Computed values

At the r2SCAN meta-GGA level, V6CrFe2 (P-3m1, #164) shows a vanadium 3d density of states at the Fermi energy per eV per vanadium atom of 0.76, a chromium 3d density of states at the Fermi energy per eV per chromium atom of 0.48 and an iron 3d density of states at the Fermi energy per eV per iron atom of 0.47.
According to r2SCAN meta-GGA, Sc2ZrGa4 (I4/mmm, #139) has a reflectance at 450 nm of 47 %, a reflectance at 550 nm of 43 %, a reflectance at 633 nm of 51 % and a reflectance at 650 nm of 51 %.
According to r2SCAN meta-GGA, the (100) facet of Ag5SbS4 (Cmc2_1, #36) (top layer S, then 2 Ag) has an outward relaxation of surface S atoms relative to the slab center of 0.26 angstrom.
At the r2SCAN+rVV10 with HSE06 band edges level, a Ge vacancy defect in Ge2S3 (Pnma, #62) (4c position, (x, y, z) = (0.05, 0.25, 0.16), growth chemical potentials minimizing the defect's E_form) (remark: further charges may be stable) shows a formation energy for EF in the middle of the band gap of 1.84 eV.
At the r2SCAN+rVV10 level, YCuSnTe3 (P2_1/m, #11) shows a calculated minimum direct band gap with spin-orbit coupling of 0.94 eV.
According to r2SCAN meta-GGA, Ca8Ga2Ge (C2/m) has a ⟨V_Bader⟩(Ca) of 19.2 Å^3, a ⟨V_Bader⟩(Ga) of 60.5 Å^3 and a ⟨V_Bader⟩(Ge) of 60.3 Å^3.
According to PBE0, Y15FeO16(O2)8 (Cm, #8) (remark: the magnetic order is undecided) has a maximum magnetic moment on an individual atom of 4.00 μB and a μ_0M_s of 0.10 T.
At the HSE06 hybrid DFT level, an interstitial Ni atom in non-crystalline yttrium-oxygen (40 at.% Y and 60 at.% O) (avg. over sites) (remark: this method failed its lab check; a learned potential made the glass) shows a (2+/3+) thermodynamic transition level above the valence band edge of 0.75 eV, a (2+/3+) thermodynamic transition level below the conduction band edge of 4.43 eV, a (+/2+) thermodynamic transition level above the valence band edge of 2.60 eV, a (+/2+) thermodynamic transition level below the conduction band edge of 2.58 eV, a (0/+) thermodynamic transition level above the valence band edge of 3.71 eV and a (0/+) thermodynamic transition level below the conduction band edge of 1.47 eV.
According to r2SCAN+D3(BJ), Sn4SeS5Te2 (P1) (on the lattice of Pt4SeS5Te2) has a calculated band gap of 0.0 eV.
At the r2SCAN+rVV10 level, Zn4TeS3 (Pmn21) shows a V/N of 21 A^3/atom.
At the HSE06 hybrid DFT level, Ba3Fe(BO3)3 (R-3, #148) shows a size of the largest magnetic moment inside any iron atomic sphere of 4.14 μB.
At the r2SCAN meta-GGA level, SrPd2In (Pmma, #51) shows a magnitude of the In quadrupole coupling constant of 236 MHz and a highest nuclear quadrupole resonance frequency of indium of 39.3 MHz.
At the r2SCAN meta-GGA level, Ni3SnSb (P-6m2, #187) shows a net magnetic moment μ of 0.0 μ_B/atom.
At the DFT-LDA level, the (010) facet of MgZn3SeTe3 (Cm, #8) (thickness t = 6.4 Å) shows a calculated band gap of 2.0 eV.
According to r2SCAN+rVV10, InSn4Sb7 (P-3m1, #164) has an intermediate-to-maximum principal plasma frequency ratio of 1, a flat-surface solar absorptance of 16 %, a light transmittance τv of a layer of thickness 10 nm under daylight illumination of 14 %, a plasmonic figure of merit −ε′/ε″ at 633 nm of 1.48, a reflectance R at λ = 633 nm of 84 % and a polarization-dependent reflectance difference (633 nm) of 1 points.
When C5H7O2Tl (Iba2) is measured, the volume is 10.48 Å³/atom (223 K, diffraction). At the r2SCAN+rVV10 level, C5H7O2Tl (Iba2) shows a V/N of 10 A^3/atom.